Calculated properties

Cs$_2$KAuF$_6$ (Fm-3m, cubic) by DFT (LDA) (remark: doubtful: a missing or small moment may come from starting with too little spin, or none) -> N(E) within ~0.2 eV of E$_F$ 0.986 states/eV per atom
KInBrCl (P4mm, tetragonal) by r2SCAN+rVV10 -> hole effective mass in the ab plane 0.29 mₑ, m$_h$* along c 0.54 mₑ
MgPd$_4$Ga$_2$Al (R-3m, rhombohedral) by DFT (r2SCAN) -> elastic constant C$_{11}$ 230 GPa, elastic constant C$_{12}$ 117 GPa, elastic constant C$_{13}$ 94.2 GPa, elastic constant C$_{33}$ 217 GPa, elastic constant C$_{44}$ 37.5 GPa, elastic constant C$_{14}$ -21.1 GPa
zinc tantalate (C2/m, monoclinic), holes in the valence band by HSE06 with spin–orbit coupling -> maximum PF/τ at 300 K 18 ×10¹⁰ W/(m K² s), maximum PF/τ at 600 K 35 ×10¹⁰ W/(m K² s), maximum PF/τ at 900 K 42 ×10¹⁰ W/(m K² s)
HgB$_2$C$_8$N$_8$ (P-3m1, trigonal), at 0.5 GPa by DFT (LDA) -> calculated E$_g$^dir 4.529 eV
C$_{18}$H$_{10}$Cl$_2$O$_2$S$_2$ (P-1, triclinic) by r2SCAN+rVV10 -> 2p orbital population per C atom (occupied states) 2.6, DOS-weighted average of E − E$_{VBM}$ over occupied C 2p states -5.20 eV, 1s orbital population per H atom (occupied states) 0.7, DOS-weighted average of E − E$_{VBM}$ over occupied H 1s states -5.45 eV, 2p orbital population per O atom (occupied states) 4.5, DOS-weighted average of E − E$_{VBM}$ over occupied O 2p states -3.71 eV
Sc$_{11}$Cu$_4$In$_9$ (Cmmm, orthorhombic) by DFT (r2SCAN) -> Cu-site V$_{zz}$ 0.40 ×10²¹ V/m², EFG asymmetry parameter η at the Cu site 0.80, magnitude of C$_Q$(Cu) 2.15 MHz, maximum copper nuclear quadrupole resonance (NQR) frequency 1.18 MHz
Ba$_3$Mg$_9$Zn$_2$ (Immm, orthorhombic) by DFT (r2SCAN) -> average partial charge on barium by Bader partitioning 1.07 e, average partial charge on magnesium by Bader partitioning 0.27 e, average partial charge on zinc by Bader partitioning -2.82 e
ScGa$_2$AlS$_6$ (C2/c, monoclinic) by DFT (r2SCAN) -> G-modulus 39.9 GPa, E 103 GPa, ν 0.28, theoretical density 3.34 g/cc, K 78.7 GPa, A^U 0.51
CaSb$_{10}$O$_{10}$S$_6$ (C2/c, monoclinic) by hybrid DFT (HSE06) -> calculated energy band gap 2.5 eV
amorphous Ge$_{15}$Te$_{46}$Se$_{39}$ by r2SCAN+rVV10 (remark: a learned potential made the glass) -> harmonic specific heat at 100 K 0.189 kJ/(kg K), harmonic specific heat at 150 K 0.216 kJ/(kg K), harmonic specific heat at 200 K 0.228 kJ/(kg K), harmonic specific heat at 250 K 0.235 kJ/(kg K), harmonic specific heat at 300 K 0.239 kJ/(kg K), harmonic specific heat at 400 K 0.243 kJ/(kg K)
GdRu$_2$B$_2$ (Fddd, orthorhombic), (010)-oriented surface, 6.7 Å thick layer by DFT-PBEsol -> surface energy 2.3 J m-2
BaPbTi$_2$S$_6$ (P4/mmm, tetragonal), 2:2 superlattice by DFT (r2SCAN) -> V/N 22 Å3/atom
LiV(PO4)F (P-1) by r2SCAN+U -> μ$_{0M}$ 0.27 T
C16H6F4N2O2 (P21/c) by optPBE-vdW -> V/N 10 Å3/atom [measured: volume = 10.29 Å³/atom (100 K, diffraction)]
CoFeAlO$_4$ (P4$_1$, tetragonal) by r2SCAN+U -> 3d orbital population per Co atom (occupied states) 7.2, DOS-weighted average of E − E$_{VBM}$ over occupied Co 3d states -2.59 eV, 3d orbital population per Fe atom (occupied states) 5.6, DOS-weighted average of E − E$_{VBM}$ over occupied Fe 3d states -6.27 eV, 3p orbital population per Al atom (occupied states) 0.7, DOS-weighted average of E − E$_{VBM}$ over occupied Al 3p states -4.57 eV
Co2SiO4 (Pnma), at 300 K by r2SCAN+U -> lattice thermal conductivity (k$_L$) 6.0 W/m-K, k$_L$ (no isotope scattering) 6.0 W/m-K, κ$_{lat}$ (grain size 100 nm) 4.3 W/m-K, thermal diffusivity of the lattice 2.1 mm²/s, C$_V$ 2.80 MJ/(m³ K), heat-capacity-weighted anharmonic linewidth (% of frequency) 2.1
CdZnSe2 (Pmn21) by r2SCAN and r2SCAN+rVV10 -> index of refraction for a-polarized light 2.510, refractive index for light polarized along the b axis 2.539, n (E ∥ c) 2.528
Y$_6$Mg$_{23}$As (Fm-3m, cubic) by DFT (r2SCAN) -> ε$_2$ at 0.5 eV excluding the intraband (Drude) term 83, ε$_2$ at 0.75 eV excluding the intraband (Drude) term 80, ε$_2$ at 1 eV excluding the intraband (Drude) term 57, ε$_2$ at 1.25 eV excluding the intraband (Drude) term 41, ε$_2$ at 1.5 eV excluding the intraband (Drude) term 24, ε$_2$ at 2 eV excluding the intraband (Drude) term 22
KCd2AlS4 (I-42m) by AM05 -> enthalpy of formation -0.8 eV atom⁻¹
hexagonal Hf (10-10)/cubic Mo$_3$Si (100) by r2SCAN+rVV10 -> W$_{sep}$ 5.05 J m-2, closest atomic contact across the interface 2.54 angstrom, contact potential difference -0.128 eV
interface of SrSnO$_3$ with KTaO$_3$ grown on LaAl$_{0.25}$Sc$_{0.75}$O$_3$(001) by a dielectric-dependent hybrid with spin–orbit coupling (remark: this method failed a lab check: barrier for electrons) -> conduction band offset (KTaO$_3$ relative to SrSnO$_3$) -0.324 eV
Ac$_3$GaO (Pm-3m, cubic), (211)-oriented surface by DFT (r2SCAN) -> surface energy 0.7 J m-2
BaCdSb2 (I4/mmm), electrons by r2SCAN with spin–orbit coupling (remark: The undoped crystal's own electrons and holes change the coefficient by 10 μV/K or more up to 10²⁰ per cm³ at 300 K, up to 10²⁰ at 600 K and up to 10²⁰ at 900 K, and the second set's often at heavier doping and lower temperature too. Those values hang on the overlap, and on giving electrons and holes the same relaxation time. r2SCAN can close a real gap) -> Seebeck coefficient at 300 K and a carrier concentration of 1e+19 cm⁻³ -2 μV K⁻¹
amorphous Ta$_{28.57}$O$_{71.43}$, interstitial Zn atom (Zn$_{\mathrm{i}}$), site-to-site average by DFT (r2SCAN) (remark: the same calculation in HSE06 failed its lab check; a learned potential made the glass) -> E(2+/+) - E$_{VBM}$ 3.65 eV, E(+/0) - E$_{VBM}$ 3.19 eV, E(2+/0) - E$_{VBM}$ 3.42 eV
amorphous Hf$_{0.51}$La$_{0.29}$Sc$_{0.2}$O$_{0.702}$N$_{0.702}$ by r2SCAN+rVV10 (remark: a learned potential made the glass) -> mass per unit volume 7.70 g/cc
Ba$_3$Al$_2$F$_{12}$ (Pnnm, orthorhombic), F-site vacancy (V$_{\mathrm{F}}$), Wyckoff position 4g (0.04, 0.86, 0) by r2SCAN with HSE06 band edges -> number of unpaired electrons in the +1 charge state 0.00, number of unpaired electrons in the 0 charge state 1, number of unpaired electrons in the -1 charge state 0.00
Cs$_4$PbMg$_3$F$_{12}$ (R-3m, rhombohedral) by DFT (r2SCAN) -> m$_e$* 1.10 mₑ
Rb$_3$Na$_2$NpF$_9$ (P-3m1, trigonal) by hybrid DFT (HSE06) -> calculated minimum direct energy gap 4.18 eV
Ni$_9$ZnSn$_2$ (P4/mmm, tetragonal) by SevenNet-0 (machine-learned potential) -> lowest q = 0 optical phonon frequency ν$_{opt}$ (minus sign if imaginary) 77.67 cm^-1
ordered Hf$_{0.5}$Ti$_{1.5}$Zn (P4mm, tetragonal) by DFT (r2SCAN) -> average partial charge on hafnium by Bader partitioning 0.21 e, average partial charge on zinc by Bader partitioning -1.14 e
RbGeSbI$_6$ (P312, trigonal) by SevenNet-0 (machine-learned potential) (remark: without LO-TO splitting) -> highest Γ-point phonon frequency 136 cm^-1